First-principles data

According to DFT-LDA, rock-salt SrS [Fm-3m] has a cell volume per atom of 26 Å³ per atom. As measured, it has a volume of 27.14 Å³/atom (diffraction).